With DFT-HSE06, we obtain for K4Y3PaS8 (space group R-3m) a calculated band gap of 0.00 eV.

With DFT-HSE06, we obtain for Rb2Te2 (space group Pbam) a calculated band gap of 1.16 eV.

Calculations on Mg2BPN4 (space group Pmn21) with DFT-HSE06 yield a calculated band gap of 4.73 eV.

Calculations on Bi2Cu2O2TeSe (space group P4mm) with DFT-HSE06 yield a calculated band gap of 0.53 eV.

With HISS, we obtain for the (11-20) surface of Ta3TiC4 (space group R-3m) (4.7 Å film) a calculated band gap of 0.00 eV.

Calculations on ThS2Br2 (space group C2/m) with DFT-HSE06 yield a calculated band gap of 3.08 eV.

With DFT-HSE06, we obtain for CoTc2O8 (space group P-3m1) a calculated band gap of 3.19 eV.

With DFT-HSE06, we obtain for Na2MgNiF6 (space group P21/c) a calculated band gap of 6.60 eV.

Calculations on K2TlAcO4 (space group P2/m) with DFT-HSE06 yield a calculated band gap of 1.99 eV.

Calculations on Sr2RuS4 (space group I4/mmm) (at 4 GPa) with HSE12 yield a calculated band gap of 0.00 eV.

With GW (G0W0@HSE06), we obtain for BaCdAsF (space group P4/nmm) (+0.75% uniaxial strain along [001]) a calculated band gap of 1.98 eV.

Calculations on Pt2NiSi3 (space group R3m) (-3% biaxial strain in the (11-20) plane) with HISS yield a calculated band gap of 0.00 eV.

Calculations on alpha-CdP2 with MVS yield a calculated band gap of 1.76 eV. Experiment gives CdP2 (P43212) a band gap of 2.06 eV (single crystal, 300 K).

Calculations on BiScGeO5 (space group C2/c) with DFT-HSE06 yield a calculated band gap of 3.75 eV.

With r2SCAN+rVV10, we obtain for Al5Sb4P (space group P2_1) a calculated band gap of 1.50 eV.

With DFT-HSE06, we obtain for WMoS4 (space group P-6m2) a calculated band gap of 1.36 eV. Experimentally, WMoS4 (alloy, P63/mmc) has a band gap of 1.4 eV (photoluminescence at ambient conditions).

Calculations on PbHg5S4Se2 (space group P3m1) with DFT-HSE06 yield a calculated band gap of 0.31 eV.

With DFT-HSE06, we obtain for PmGaTeO6 (space group P-31c) (remark: 4f levels left out) a calculated band gap of 5.27 eV.

With PBEsol+DMFT, we obtain for CoPt4Ni (space group P4/mmm) a calculated band gap of 0.00 eV.

With DFT (LDA), we obtain for LaWN2 (space group P4/mmm) a calculated band gap of 0.00 eV.

With DFT-HSE06, we obtain for Zn2SeS (space group P-4m2) a calculated band gap of 2.82 eV.

Calculations on Li2BaCdSb2 (space group C2/m) with DFT-HSE06 yield a calculated band gap of 0.40 eV.

Calculations on Ag2HgSnTeSe3 (space group Cm) with DFT-HSE06 yield a calculated band gap of 0.31 eV.

With DFT-HSE06, we obtain for MnInSn2S5 (space group P2_1) a calculated band gap of 0.58 eV.

With DFT-HSE06, we obtain for Bi2SnO6 (space group Pna2_1) a calculated band gap of 2.69 eV.

With DFT-HSE06, we obtain for LaBiRu2O7 (space group Imma) a calculated band gap of 0.79 eV.

Calculations on GaS (space group R-3m) (-1% uniaxial strain along [0001]) with TASK yield a calculated band gap of 2.56 eV. In the lab, GaS (3-layer polytype, R-3m) shows a band gap of 2.55 eV (film, room-temperature photoluminescence).

With DFT-HSE06, we obtain for Cs4CaPu3O12 (space group Im-3m) a calculated band gap of 1.87 eV.

Calculations on Ba5PBr5 (space group C2/m) with r2SCAN+rVV10 yield a calculated band gap of 0.00 eV.

With DFT-r2SCAN, we obtain for TiRhCuGa (space group F-43m) (-2.4% biaxial strain in the (111) plane) a calculated band gap of 0.00 eV.

Calculations on MnTe2 (space group R-3m) (-1.6% biaxial strain in the (0001) plane) with r2SCAN+rVV10 yield a calculated band gap of 0.00 eV.

With DFT-r2SCAN, we obtain for NbPd4Pt (space group Cmmm) a calculated band gap of 0.00 eV.